Computed values

PET-OMAD-S (machine-learned potential) gives MoNb in No. 221 an incompressibility of 201 GPa.

GGA-PBEsol gives KCsSiF6(110) surface in No. 216 (6.1 Å thick) a surface electron affinity of 1.16 eV.

r²SCAN+U predicts that MnSr4O5 in No. 160 has a theoretical density of 4.85 g/cm3.

GGA-PBEsol predicts that zinc oxide ((0001) biaxial strain, ε = +1%) has a cell parameter a of 3.264 angstrom, a unit-cell parameter c of 5.161 angstrom, a theoretical density of 5.677 g/cm3, a ⟨dNN⟩ of 1.977 angstrom, a distance from zinc to the closest atom in its first coordination shell of 1.977 angstrom and a first-shell Zn bond distance (max.) of 1.984 angstrom. In experiments on unstrained ZnO (P63mc), a = 3.25, c = 5.206 Å and the density is 5.66 g/cm³ (300 K).

GGA-PBE gives gadolinium aluminate in No. 74 a theoretical density of 7.29 g/cm3 and an E_coh per atom of 6.53 eV/atom. Experimentally, GdAlO3 (perovskite, Pnma) has a density of 7.44 g/cm³.

HSE06 hybrid DFT gives Ba3Zr2O7 in I4/mmm a calculated direct gap Eg^dir of 4.87 eV, a theoretical density of 6.13 g/cm3 and a formation energy ΔEcp relative to the most competing phases of -1 meV atom⁻¹.

HSE06 hybrid DFT gives Mn2SiO4 in Pnma a calculated direct gap Eg^dir of 3.78 eV and a theoretical density of 4.13 g/cm3. When it is measured, the density is 4.04 g/cm³ (olivine).

GGA-PBEsol predicts that NiNb3 in No. 221 has a calculated energy band gap of 0.00 eV.

r2SCAN meta-GGA gives SrTh2O6 in No. 194 a calculated direct gap Eg^dir of 4.13 eV.

r²SCAN+U predicts that yttrium nickelate in No. 148 has a formation enthalpy of -2.46 eV/atom.

r²SCAN+rVV10 predicts that PtTa in No. 123 has an average volume per atom of 16.5 Å^3/atom.

r2SCAN meta-GGA gives FeTi in No. 99 a theoretical density of 6.51 g/cm3, a formation energy ΔEcp relative to the most competing phases of 76 meV atom⁻¹, an E_coh per atom of 4.83 eV/atom and a density of states at the Fermi energy of 0.60 per eV per atom. Measurements on FeTi (Pm-3m) find a density of 6.5 g/cm³ (298 K, as-cast).

r2SCAN meta-GGA predicts that RhO(OH) in R3m has a theoretical density of 6.08 g/cm3 and an E_coh per atom of 4.34 eV/atom.

r²SCAN+U gives CeNb2O6 in Pnma (remark: the magnetic order is undecided) a largest local moment of 0.97 Bohr magnetons, a saturation magnetization of 0.14 T, a magnitude of the spin polarisation P at the Fermi energy of 20 % and an energetic preference for ferromagnetism over the lowest-lying alternative ordering of 2 meV per magnetic atom.

r²SCAN+D4 predicts that tungsten oxytetrachloride in No. 79 has a theoretical density of 3.97 g/cm3 and a formation energy ΔEcp relative to the most competing phases of -35 meV atom⁻¹. In the lab, it shows a density of 3.95 g/cm³ (tetragonal).

r2SCAN meta-GGA predicts that MnReSm2B4 in No. 11 has a theoretical density of 9.20 g/cm3 and a density of states at the Fermi energy of 0.408 per eV per atom.

PET-OMat-S (machine-learned potential) predicts that AlGa2Sb3 in No. 119 has an average volume per atom of 30.1 Å^3/atom.

GGA-PBEsol gives indium nitride an average volume per atom of 15.4 Å^3/atom. When it is measured, the volume is 15.39 Å³/atom (diffraction).

VASP (PBE+U) predicts that carbon in a 1000 nm film of Ga21In15N36 with a doping density of 7×10^16 cm^-3 has a defect level above the VBM of 0.6839 eV, an open-circuit voltage (VOC) of 1.48 V and a power conversion efficiency of 21.0 %.

r2SCAN meta-GGA predicts that Mg2ZnWN4 in Pmn21 has a theoretical density of 5.82 g/cm3 and an E_coh per atom of 4.86 eV/atom.

r²SCAN+rVV10 predicts that HgBiO2Br in No. 15 has a theoretical density of 8.46 g/cm3, a formation energy ΔEcp relative to the most competing phases of 22 meV atom⁻¹ and an E_coh per atom of 3.03 eV/atom.

r²SCAN+U gives PdNiCs2F6 in No. 139 a formation enthalpy of -2.34 eV/atom.

r²SCAN0 gives cubic magnesium hexafluorozirconate a calculated direct gap Eg^dir of 10.57 eV, a theoretical density of 3.05 g/cm3 and a formation energy ΔEcp relative to the most competing phases of -2 meV atom⁻¹.

r2SCAN meta-GGA predicts that CrTiH4 in No. 123 has a largest local moment of 2.48 Bohr magnetons, a saturation magnetization of 0.74 T, a magnitude of the spin polarisation P at the Fermi energy of 4 % and an energetic preference for ferromagnetism over the lowest-lying alternative ordering of 48 meV per magnetic atom.